Computed values

Within r²SCAN with HSE06 band edges, C incorporated on the O sublattice in NaPO₃ [P-1, triclinic] (2i site at (0.13, 0.91, 0.24), under the growth conditions most favorable for the defect) is found to have a formation energy in the +1 charge state with the Fermi level at the valence band maximum of 1.70 eV, a formation energy in the 0 charge state with the Fermi level at the valence band maximum of 3.76 eV, a formation energy in the -1 charge state with the Fermi level at the valence band maximum of 7.53 eV and a formation energy in the -2 charge state with the Fermi level at the valence band maximum of 13.10 eV. Ca₂Pt₃In [R-3m, rhombohedral] was studied in PBEsol, where its ΔHf equals -0.85 eV atom⁻¹. CaRh₆In₅ [Cmmm, orthorhombic] was studied in r2SCAN, where its shear elastic modulus equals 68.8 GPa, its E equals 179 GPa, its lateral contraction ratio ν equals 0.30, its theoretical density equals 10.1 g/cm^3, its bulk modulus (K) equals 150 GPa and its elastic anisotropy (universal index) equals 0.18. Within r2SCAN, Na5Pr4Ge4O16F [I-4] (at 300 K) is found to have a frequency at which the normalised accumulated lattice thermal conductivity for 100 nm crystallites reaches 50% of 45 cm-1 and a frequency at which the normalised accumulated lattice thermal conductivity for 100 nm crystallites reaches 90% of 224 cm-1. the amorphous Ge₀.₆Al₀.₄O₁.₁N₀.₄₇/Si insulator-semiconductor interface was studied in r2SCAN (remark: a learned potential made the glass; this method failed its lab check), where its volumetric mass density of the gate dielectric equals 3.638 g/cm^3 and its optical permittivity of the dielectric equals 3.116. Sr₄MnCuO₆ [C2/m, monoclinic] was studied in PBEsol+SOC, where its largest local spin magnetic moment μ_spin equals 3.119 Bohr magnetons and its largest absolute orbital contribution to an atom's magnetic moment equals 0.015 Bohr magnetons. Within r2SCAN, CaMg₆Al [Amm2, orthorhombic] is found to have a C_abs/V of a small sphere in water (400–700 nm) of 11 μm²/μm³ and a C_abs/V of a small sphere in water (700–1350 nm) of 1.7 μm²/μm³. Within r²SCAN+rVV10, Y₂GaSb [Cmcm, orthorhombic] is found to have an unsigned quadrupole coupling constant (QCC) of Sb of 22.8 MHz and a frequency of the uppermost Sb NQR line of 6.75 MHz. Ge (110) [Fd-3m] with a GaN (110) [F-43m] overlayer was studied in r²SCAN+rVV10, where its work of separation per unit area equals 1.81 J/m², its shortest nearest-neighbour distance across the interface equals 1.94 Å and its interfacial dipole energy equals -0.49 eV. α-TiPt (+4.5% [001] uniaxial strain) was studied in HSE12s+SOC, where its lowest ω_opt(Γ) (< 0 if imaginary) equals 67.40 cm-1. Within r²SCAN+rVV10, La₂MgSb₄ [P-4m2, tetragonal] is found to have a Sb 5p orbital occupancy per atom of 3.7 and a DOS-weighted average of E − EF over occupied Sb 5p states of -1.91 eV. Within derived from AFQMC on cohesion (with the RPA's size correction), Rb₃Te₂S [P-62m, hexagonal] is found to have a correlation energy contribution to cohesion of 1.12 eV atom⁻¹. Ti10ON [P-1] was studied in HSE06, where its theoretical band gap Eg equals 0.00 eV. Within r2SCAN, Hf₄GaSi₃ [Pmm2, orthorhombic] is found to have a worst-axis ρ0λ of 26.5 ×10⁻¹⁶ Ω m². BeCdSeTe [Pmm2, orthorhombic] ((100) in-plane biaxial strain of +1.5%) was studied in HISS, where its lowest ω_opt(Γ) (< 0 if imaginary) equals 72.19 cm-1. Within r2SCAN, Si(001)/SiO₂ interface with roughness and interstitial F (0.84 x 10^14 cm^-2) (remark: another sort of site lies lower; an idealized interface; this method failed its lab check) is found to have an E_seg (from bulk Si) of -1.52 eV and an electron potential energy step due to the dopant, SiO₂ side minus Si side of -0.13 eV. The (20-1) surface of SrAg2SnSe2S2 [C2] (ending in half a plane of Sr over S) was studied in r²SCAN+rVV10, where its half the trace of the surface stress tensor (tensile positive) equals 0.0 N/m. Within HSE06, a La vacancy in La₂MgNiO₆ [R-3, rhombohedral] (remark: further charges may be stable) is found to have an E(3-/2-) - E_VBM of 0.95 eV and an E_CBM - E(3-/2-) of 1.73 eV. Within r²SCAN with HSE06 band edges, interstitial Tm in Tm6UO12 [R-3] (remark: further charges may be stable) is found to have a 300 K emission peak width (FWHM) for capture of a VBM hole by the +2 charge state of 0.57 eV. La4ZnGaO [Cmcm] was studied in r2SCAN, where its hyperbolic bandwidth equals 0.00 eV and its mean ε2 over 800–2500 nm (interband only, no Drude term) equals 31. Within r²SCAN+U, CaCuRhO₄ [C2/c, monoclinic] is found to have a ΔE_hull of 66 meV atom⁻¹ and a theoretical density of 5.50 g/cm^3. Within PET-MAD-S 1.6+D3(BJ) (machine-learned potential), ordered In₀.₂₅Ga₀.₇₅P₀.₂₅As₀.₇₅ [R3m, rhombohedral] is found to have a volume per atom of 23.2 A^3/atom. Within r2SCAN, Sc₄AuC₂S [P-6m2, hexagonal] is found to have a Weiss temperature θW of 89 K. In₂Ga₃As₂Bi₃ [Imm2, orthorhombic] was studied in SevenNet-0 (machine-learned potential) (remark: without LO-TO splitting), where its highest phonon wavenumber at q = 0 (without LO–TO splitting) equals 196 cm-1. NiZn₆ [Cmcm, orthorhombic] was studied in rVV10, where its DOS within ~0.4 eV of EF equals 0.275 states/eV per atom. Within r2SCAN, TiMo₃Sn₂ [P3m1, trigonal] (remark: the magnetic order is undecided) is found to have a maximum local magnetic moment of 0.76 Bohr magnetons, a volume magnetization μ0M of 0.02 T, a magnitude of the spin polarisation P at the Fermi energy of 3 % and a lowest energy among non-FM spin configurations, referenced to FM of 0.0 meV per magnetic atom. ordered In₀.₂₅Al₀.₇₅Sb [I-42m, tetragonal] was studied in HSE06, where its theoretical band gap Eg equals 1.58 eV. Sr₂FeTaO₆ [P4/mmm, tetragonal] ((001) in-plane biaxial strain of +2%) was studied in PBEsol+DMFT, where its largest long-lived d-shell local moment in the paramagnetic state equals 4.638 Bohr magnetons and its maximum instantaneous local moment of a d shell equals 4.673 Bohr magnetons. ZnIn₂S₄ [I-42m, tetragonal] was studied in r2SCAN, where its conduction-band density-of-states effective mass equals 0.22 m_e, its conduction band effective density of states Nc at 300 K equals 2.5e+18 per cm³, its energy of the next conduction band above the lowest one equals 1.65 eV, its hole effective mass equals 1.0 m_e, its DOS effective mass m*_DOS (holes) equals 2.1 m_e and its Nv at 300 K equals 7.8e+19 per cm³. MgAg6Al6 [P6/mmm] was studied in r2SCAN, where its bulk modulus K equals 88 GPa. C₆I₂F₄ [P2₁/c, monoclinic] was studied in r²SCAN+rVV10, where its volume per atom equals 16.6 A^3/atom. In the lab, C6I2F4 (P21/c) shows a volume of 17.39 Å³/atom (180 K, diffraction). Ca₂YPt₂ [P4/mbm, tetragonal] was studied in r2SCAN, where its intraband plasma frequency equals 2.85 eV, its Fermi velocity vF (rms) equals 3.17 ×10⁵ m/s, its electrical resistivity times electron MFP equals 21.0 ×10⁻¹⁶ Ω m², its lowest plasma frequency ωp equals 2.51 eV, its maximum plasma frequency equals 3.43 eV and its resistivity–mean free path product along the best axis equals 15.3 ×10⁻¹⁶ Ω m².